Calculations on lanthanum nickel oxide (LaNiO2) (P4/mmm) (-1% biaxial strain in the (100) plane) with PBEsol+DMFT (remark: doubtful: the differences between the cells may be largely numerical noise or rounding) yield a linear specific heat coefficient γ of 25.492 mJ/(mol K²).
Calculations on palladium copper silver bromide (Pd2CuAgBr12) (C2/m) with PBEsol+DMFT yield a linear specific heat coefficient γ of 7.50 mJ/(mol K²).
With r2SCAN meta-GGA, we obtain for strontium yttrium rhodium antimonide (Sr2YRh4Sb3) (P-4m2) an E_above_hull of 18 meV per atom, an atomisation energy per atom of 4.57 eV per atom, an electronic density of states at the Fermi level N(E_F) of 0.49 per eV per atom, a bare Sommerfeld coefficient of 11.5 mJ/(mol K²), a volumetric mass density of 7.69 g/cm3 and a formation energy E_f calculated with spin–orbit coupling (SOC) of -0.853 eV per atom.
Calculations on intermetallic Mg3Ta2Al18 (Fd-3m) with r2SCAN meta-GGA yield a vibrational entropy at 50 K of 30 J/(mol K), a vibrational entropy at 100 K of 152 J/(mol K), a vibrational entropy at 200 K of 414 J/(mol K), a vibrational entropy at 298 K of 610 J/(mol K), a vibrational entropy at 600 K of 987 J/(mol K) and a vibrational entropy at 1000 K of 1276 J/(mol K).
Experimentally, MgGeO3 (R-3) has a linear thermal expansion coefficient of 7.77 10⁻⁶/K (333 K, X-ray powder diffraction). Experimentally, MgGeO3 (phase not stated) has a standard entropy of 70.5 J/(mol K) (298 K). With PET-OMAD-S (machine-learned potential), we obtain for post-perovskite magnesium metagermanate (MgGeO3) (Cmcm) a lowest optical-branch frequency at the BZ center (negative for an imaginary mode) of 121.9 cm⁻¹, an average linear thermal expansion coefficient at 300 K of 11.73 ppm/°C, a Grüneisen parameter at 300 K of 1.842, a Cp (300 K) of 93.75 J/(mol K) and an entropy at 298.15 K of 78.90 J/(mol K).
Calculations on intermetallic Co4Rh3 (I4/mmm) with r2SCAN meta-GGA yield an E_above_hull of 66 meV per atom, an atomisation energy per atom of 4.99 eV per atom, an electronic density of states at the Fermi level N(E_F) of 0.92 per eV per atom, a bare Sommerfeld coefficient of 15.19 mJ/(mol K²) and a volumetric mass density of 10.46 g/cm3.
With r2SCAN meta-GGA, we obtain for calcium iridium arsenide (Ca2Ir3As4) (Fmmm) an E_above_hull of 121 meV per atom, an atomisation energy per atom of 4.79 eV per atom, an electronic density of states at the Fermi level N(E_F) of 0.54 per eV per atom, a bare Sommerfeld coefficient of 11.52 mJ/(mol K²), a volumetric mass density of 8.99 g/cm3 and a formation energy E_f calculated with spin–orbit coupling (SOC) of -0.659 eV per atom.
With r2SCAN meta-GGA, we obtain for zirconium hafnium boride (ZrHf2B6) (P6/mmm) a lowest optical-branch frequency at the BZ center (negative for an imaginary mode) of 177.5 cm⁻¹, an average linear thermal expansion coefficient at 300 K of 4.886 ppm/°C, a Grüneisen parameter at 300 K of 1.402, a Cp (300 K) of 145.26 J/(mol K) and an entropy at 298.15 K of 118.89 J/(mol K).
Calculations on fergusonite lutetium orthotantalate (LuTaO4) (C2/c) with r2SCAN meta-GGA yield a constant-volume heat capacity at 50 K of 20.4 J/(mol K), a constant-volume heat capacity at 100 K of 50.4 J/(mol K), a constant-volume heat capacity at 200 K of 90.6 J/(mol K), a constant-volume heat capacity at 298 K of 113.4 J/(mol K), a constant-volume heat capacity at 600 K of 138.0 J/(mol K) and a constant-volume heat capacity at 1000 K of 145.2 J/(mol K).
With r²SCAN+rVV10, we obtain for glassy HfBaOx (Hf:Ba = 90:10) (remark: a learned potential made the glass) a S_vib(300 K) of 2.59 k_B per atom and a vibrational zero-point energy of 65.2 meV per atom.
With r2SCAN meta-GGA, we obtain for scandium copper antimonide (Sc2CuSb) (Amm2) an E_above_hull of 88 meV per atom, an atomisation energy per atom of 4.26 eV per atom, an electronic density of states at the Fermi level N(E_F) of 0.68 per eV per atom, a bare Sommerfeld coefficient of 6.40 mJ/(mol K²), a volumetric mass density of 5.51 g/cm3 and a formation energy E_f calculated with spin–orbit coupling (SOC) of -0.636 eV per atom.
With r2SCAN meta-GGA, we obtain for Li2Lu3Ge3 (Cmcm) an E_above_hull of 90 meV per atom, an atomisation energy per atom of 4.18 eV per atom, an electronic density of states at the Fermi level N(E_F) of 0.24 per eV per atom, a bare Sommerfeld coefficient of 4.56 mJ/(mol K²) and a volumetric mass density of 8.01 g/cm3.
With a learned potential, harmonic, at constant volume, without any electrons' part, on a structure that the potential relaxed and DFT didn't, we obtain for magnesium zinc beryllium nitride (MgZnBe4N4) (P2/m) (element: Zn) a harmonic heat capacity at 298 K by a learned potential of 146 J/(mol K).
Calculations on YSc2Al3N6 (P3m1) with GGA-PBEsol yield a lowest optical-branch frequency at the BZ center (negative for an imaginary mode) of 103.8 cm⁻¹, an average linear thermal expansion coefficient at 300 K of 9.089 ppm/°C, a Grüneisen parameter at 300 K of 1.963, a Cp (300 K) of 227.4 J/(mol K) and an entropy at 298.15 K of 191.3 J/(mol K).
Calculations on intermetallic Mn2Au (I4/mmm) with r2SCAN meta-GGA yield an E_above_hull of 0.0 meV per atom, an atomisation energy per atom of 3.64 eV per atom, an electronic density of states at the Fermi level N(E_F) of 0.24 per eV per atom, a bare Sommerfeld coefficient of 1.74 mJ/(mol K²), a volumetric mass density of 10.88 g/cm3 and a formation energy E_f calculated with spin–orbit coupling (SOC) of -0.364 eV per atom.
Calculations on Ti2IrCo2PtAl2 (P-4m2) with PBEsol+DMFT yield a linear specific heat coefficient γ of 48.136 mJ/(mol K²).